How well do first-principles methods describe rock-salt LaSe (Fm-3m)?

Formation energy
- calculated, PBEsol: -2.028 eV/atom
- calculated, rVV10: -1.967 eV/atom
- calculated, AM05: -1.998 eV/atom
- calculated, PBE0: -2.21 eV/atom
- calculated, HSE06+D3: -2.299 eV/atom
- calculated, r2SCAN: -2.256 eV/atom
- calculated, LDA: -2.053 eV/atom
- calculated, PBE: -1.992 eV/atom
- calculated, optB88-vdW: -2.059 eV/atom
- calculated, the RPA on formation and cohesion (on PBEsol's orbitals): -2.09 eV/atom
- calculated, BLYP: -1.988 eV/atom
- calculated, HSE06: -2.209 eV/atom
- calculated, optB86b-vdW: -2.039 eV/atom
- calculated, MACE-MPA-0 (machine-learned potential): -2.012 eV/atom
- measured: -398.5 kJ/mol, or -2.0651 eV/atom (formation enthalpy, 298 K)

Lattice constant a
- calculated, PBE0: 6.076 Å
- calculated, HSE06: 6.064 Å
- calculated, PBE+D3: 6.034 Å
- calculated, LAK: 6.199 Å
- calculated, revPBE: 6.144 Å
- calculated, MS2: 6.06 Å
- calculated, rVV10: 6.159 Å
- calculated, SCAN: 6.098 Å
- calculated, r2SCAN: 6.105 Å
- calculated, PBE: 6.104 Å
- calculated, PBEsol: 6.02 Å
- calculated, revTPSS: 6.073 Å
- calculated, LDA: 5.978 Å
- calculated, RPBE: 6.159 Å
- measured: 6.06 Å (rock-salt)
- measured: 6.067 Å (fcc)
- measured: 6.066 Å (NaCl type)

Cohesive energy
- calculated, r2SCAN+rVV10: 5.74 eV/atom
- calculated, PBE: 5.42 eV/atom
- calculated, r2SCAN: 5.49 eV/atom
- measured: 1062 kJ/mol, or 5.503 eV per atom (extrapolated to 0 K from high temperature, Knudsen effusion mass spectrometry)

Heat capacity at 300 K
- calculated, PBEsol, quasi-harmonic to first order, at constant pressure, with the electrons' part, if any: 49.8 J/(K mol LaSe)
- calculated, PBEsol: 49.8 J/(K mol LaSe)
- calculated, r2SCAN+rVV10, quasi-harmonic to first order, at constant pressure, with the electrons' part, if any: 49.8 J/(K mol LaSe)
- calculated, PET-OMAD-S (machine-learned potential): 48.86 J/(K mol LaSe)
- calculated, LDA: 49.6 J/(K mol LaSe)
- measured: 11.757 cal/(mol K) (heat capacity, 298 K)

Debye temperature
- calculated, PBE: 244.9 K
- calculated, PET-MAD-S 1.6 (machine-learned potential): 248.8 K
- calculated, CHGNet 0.3.0 (machine-learned potential): 192.2 K
- calculated, r2SCAN: 252.6 K
- calculated, r2SCAN+rVV10: 252 K
- calculated, MACE-MPA-0 (machine-learned potential): 245.9 K
- calculated, LDA: 247.8 K
- calculated, SevenNet-l3i5 (machine-learned potential): 231.6 K
- calculated, PET-OMAD-S (machine-learned potential): 188.9 K
- calculated, PBEsol: 252.8 K
- measured: 231 K (calorimetric, low-temperature specific heat)

Resistivity at 300 K
- calculated, PBEsol: 18.29 μΩ cm
- calculated, r2SCAN: 23 μΩ cm
- measured: 50 μΩ cm (NaCl type)
- measured: 54.1 μΩ cm